As measured, MnFeP (Pnma) has an ordered moment of 2.6 μB (for Mn) and an ordered moment of 0.5 μB (for Fe).
Q: What does r2SCAN meta-GGA give for hexagonal MnFeP?
A: The on-site magnetic moment m_Mn is 3.14 μB and the on-site magnetic moment m_Fe is 1.51 μB.

Task: estimate the r2SCAN meta-GGA result for EuIrAgH6 (F-43m).
Answer: on-site magnetic moment m_Eu 6.70 μB

Task: estimate the r2SCAN+U+rVV10 result for RbKVCl6 (C2).
Answer: on-site magnetic moment m_V 0.98 μB

Q: What does r2SCAN meta-GGA give for Ba6CmO8 (Fm-3m)?
A: The μ_Cm is 5.61 μB.

Task: estimate the r2SCAN meta-GGA result for Lu6RuO12 (R-3).
Answer: on-site magnetic moment m_Ru 1.35 μB

Q: What does r2SCAN+rVV10 give for KAmBr3 (Cmcm)?
A: The on-site magnetic moment m_Am is 6.61 μB.

Task: estimate the r2SCAN meta-GGA result for Fe2CoPdN (P4/mmm).
Answer: on-site magnetic moment m_Fe 2.79 μB, on-site magnetic moment m_Co 1.59 μB, on-site magnetic moment m_Pd 0.37 μB and on-site magnetic moment m_N 0.05 μB

Task: estimate the r2SCAN meta-GGA result for MnPu2N2Te2 (C2/m).
Answer: on-site magnetic moment m_Mn 3.51 μB, on-site magnetic moment m_Pu 3.93 μB, on-site magnetic moment m_N -0.20 μB and on-site magnetic moment m_Te -0.11 μB

Q: What does r2SCAN+U give for Na2CaNpF8 (I-4m2)?
A: The on-site magnetic moment m_Np is 2.64 μB.

Q: What does r2SCAN meta-GGA give for La4Co2Ag5 (P2/m)?
A: The on-site magnetic moment m_Co is 1.29 μB.

Task: estimate the r2SCAN meta-GGA result for YTiS3 (Pnma).
Answer: on-site magnetic moment m_Ti 0.75 μB

Experimentally, La2NiMnO6 (double perovskite) has an ordered moment of 1.9 μB (ceramic, for Ni, neutron diffraction) and an ordered moment of 3 μB (ceramic, for Mn, neutron diffraction).
Q: What does r2SCAN+U give for La2NiMnO6 (Fm-3m)?
A: The on-site magnetic moment m_Ni is 1.61 μB and the on-site magnetic moment m_Mn is 2.72 μB.

Task: estimate the r2SCAN+U result for Mn3SnO8 (P63mc).
Answer: on-site magnetic moment m_Mn 2.66 μB

Task: estimate the r2SCAN meta-GGA result for La2YRh (Pnma).
Answer: on-site magnetic moment m_La 0.05 μB and on-site magnetic moment m_Y 0.06 μB

Q: What does r2SCAN meta-GGA give for Co2Te3 (R-3c)?
A: The on-site magnetic moment m_Co is 1.14 μB and the on-site magnetic moment m_Te is -0.05 μB.

Q: What does r2SCAN+U give for NiCr3P6Te2O24 (P1)?
A: The on-site magnetic moment m_Ni is -1.68 μB.

Q: What does r2SCAN meta-GGA give for Fe2Zn3 (I4/mmm)?
A: The on-site magnetic moment m_Fe is 2.77 μB.

Task: estimate the r2SCAN meta-GGA result for quaternary Heusler CrFeCoGa (F-43m).
Answer: on-site magnetic moment m_Cr 2.43 μB, on-site magnetic moment m_Fe -1.97 μB and on-site magnetic moment m_Co 1.45 μB

Task: estimate the r2SCAN meta-GGA result for Sc6IrAs2 (P-62m).
Answer: on-site magnetic moment m_Ir 0.10 μB

Task: estimate the r2SCAN meta-GGA result for Ti3Co4In (P4/mmm).
Answer: on-site magnetic moment m_Co 1.27 μB

Task: estimate the r2SCAN meta-GGA result for Ti2CoGa2 (I4_1/amd).
Answer: on-site magnetic moment m_Ti 0.23 μB

Task: estimate the r2SCAN meta-GGA result for CsPuMo2O8 (P-3m1).
Answer: on-site magnetic moment m_Pu 4.32 μB

Q: What does r2SCAN+rVV10 give for Rb2NiCrS4 (Fddd)?
A: The on-site magnetic moment m_Ni is 0.31 μB and the on-site magnetic moment m_Cr is -0.38 μB.

Q: What does r2SCAN meta-GGA give for CrTi2Se4 (C2/m)?
A: The on-site magnetic moment m_Cr is 3.44 μB and the on-site magnetic moment m_Ti is 0.94 μB.